Calculated properties

* CaYIn4 (space group Pmmm): DFT-r2SCAN unscreened plasma energy of free electrons 4.72 eV, least unscreened plasma energy over polarisations 4.28 eV, lowest plasmon 12.21 eV, plasmonic quality −ε1/ε2 at 633 nm 0.21, sunlight absorbed by an opaque piece 37 %, daylight through a 10 nm film 20 %
* Tl2Cs4O (space group R-3m): DFT-r2SCAN calculated whole band gap of the insulating spin 0.65 eV
* TaHfC2 (space group R-3m): DFT-r2SCAN bulk modulus 292 GPa
* C14H18O12S2Zn (space group P-1): r2SCAN and r2SCAN+rVV10 static permittivity 4.4
* Ga3Mg (space group Pmm2): DFT-r2SCAN absorption of a small sphere in water (400 to 700 nm) 3.6 μm²/μm³, absorption of a small sphere in water (700 to 1350 nm) 0.90 μm²/μm³
* Zn3Te2Se (space group Immm): DFT-PBEsol energy of formation -0.23 eV per atom
* Ca3ZnAl3Ge2 (space group P-62m): DFT-r2SCAN unscreened plasma energy of free electrons 3.21 eV, least unscreened plasma energy over polarisations 3.05 eV, lowest plasmon 13.85 eV, plasmonic quality −ε1/ε2 at 633 nm 0.02, sunlight absorbed by an opaque piece 43 %, daylight through a 10 nm film 18 %
* ClOF8P (space group Pna21): r2SCAN+rVV10 volume 12.5 Å³ per atom
* Ag2Li3Ge3 (space group Pn-3m): r2SCAN + SOC (remark: The undoped crystal's own electrons and holes change the coefficient by 10 μV/K or more up to 10²¹ per cm³ at 300 K, up to 10²¹ at 600 K and up to 10²¹ at 900 K, and the second set's often at heavier doping and lower temperature too. Those values, of which some even have their sign reversed, hang on the overlap, and on giving electrons and holes the same relaxation time. r2SCAN can close a real gap. HSE06 gives these bands no gap) undoped Seebeck coefficient with scattering by density of states (300 K) -6 μV/K, undoped Seebeck coefficient with scattering by density of states (600 K) 4 μV/K, undoped Seebeck coefficient with scattering by density of states (900 K) 10 μV/K
* Ag3CeCl7 (space group Cm): r2SCAN+rVV10 hole mass (along b) 2.8 m_e, hole mass (at 20° from [101]) 3.2 m_e, hole mass (at 26° from c) 6.8 m_e
* V3SIBr6 (space group Cm): DFT-HSE06 sizes of the largest moments within atomic spheres (V) 1.83 μB
* Ge3AsO4F3 (space group P1): HSE06+BSE binding energy of the lowest direct exciton 1.207 eV, energy of the lowest bright exciton 3.734 eV, refractive index at 589 nm with excitons 2.004
* Bi2CaTe4 (space group R-3m), conduction electrons: r2SCAN + SOC (remark: The undoped crystal's own electrons and holes change the coefficient by 10 μV/K or more up to 10¹⁸ per cm³ at 300 K, up to 10¹⁹ at 600 K and up to 10¹⁹ at 900 K, and the second set's often at heavier doping and lower temperature too. Those values hang on the gap, and on giving electrons and holes the same relaxation time. r2SCAN usually makes a gap too narrow. HSE06 gives these bands a gap of 0.16 eV) highest power factor over relaxation time (300 K) 3.5 ×10¹⁰ W/(m K² s), highest power factor over relaxation time (600 K) 9.3 ×10¹⁰ W/(m K² s), highest power factor over relaxation time (900 K) 15 ×10¹⁰ W/(m K² s)
* Li2AlF6 (space group P42/mnm): DFT-r2SCAN calculated whole band gap of the insulating spin 10.11 eV
* Np2ScNa3Se6 (space group C2/m): r2SCAN+rVV10 mean Bader basin volume (Na) 9.5 Å³, mean Bader basin volume (Sc) 11.2 Å³, mean Bader basin volume (Np) 21.8 Å³, mean Bader basin volume (Se) 36.7 Å³
* zircon-type yttrium orthovanadate, Pt dopant on an Y site, on 1 of 6 sublattice sites: r2SCAN+rVV10 net spin moment of the cell 1 μB, largest spin moment on one atom 0.481 μB
* Co15Ti2Y2 (space group R-3m): DFT-r2SCAN plasma frequency 2.76 eV, rms Fermi velocity 2.51 ×10⁵ m/s, resistivity times mean free path 20.4 ×10⁻¹⁶ Ω m², lowest plasma frequency 2.70 eV, highest plasma frequency 2.79 eV, resistivity times mean free path along best axis 20.1 ×10⁻¹⁶ Ω m²
* Rh2HfSi (space group Cmcm): DFT-r2SCAN states at Fermi level with spin-orbit coupling 0.52 per eV per atom, cohesive energy with spin-orbit coupling 6.33 eV/atom
* wurtzite-derived beryllium silicon nitride, O dopant on a N site, Wyck. 4a, frac. coords. 0.08 0.13 0.38: r2SCAN with HSE06 band edges zero phonon line (hole capture at charge -1) 4.89 eV, relaxation energy (hole capture at charge -1) 1.86 eV, mean phonon energy (hole capture at charge -1) 74 meV, lower bound on the Huang Rhys factor (hole capture at charge -1) 25.1, classical barrier to nonradiative capture (hole capture at charge -1) 1.24 eV, emission peak if radiative (hole capture at charge -1) 3.03 eV
* potassium bismuth tungstate (space group C2/c): r2SCAN shifted to the HSE06 gap refractive index at long wavelengths 2.20, electronic permittivity 4.85, refractive index at 589 nm 2.28, birefringence at long wavelengths 0.068, birefringence at 589 nm 0.077, Abbe number 21
* Ir5Ta3 (space group Amm2), at p = 12 GPa: DFT-r2SCAN lowest optical phonon at the zone centre (negative if imaginary) 89.05 cm⁻¹
* Hg3Tl2S4 (space group C2/c): DFT (LDA) volume 23.6 Å³ per atom [measured: volume 25.07 Å³/atom (293 K, diffraction)]
* Y2PtNiC (space group P4/mmm), Au substituting for Ni, 1 in 6: DFT-r2SCAN density of states within about 0.4 eV of the Fermi level 0.467 states/eV per atom
* HoCoB5O10 (space group P21/c): DFT-HSE06 (remark: 4f levels left out) calculated band gap 5.05 eV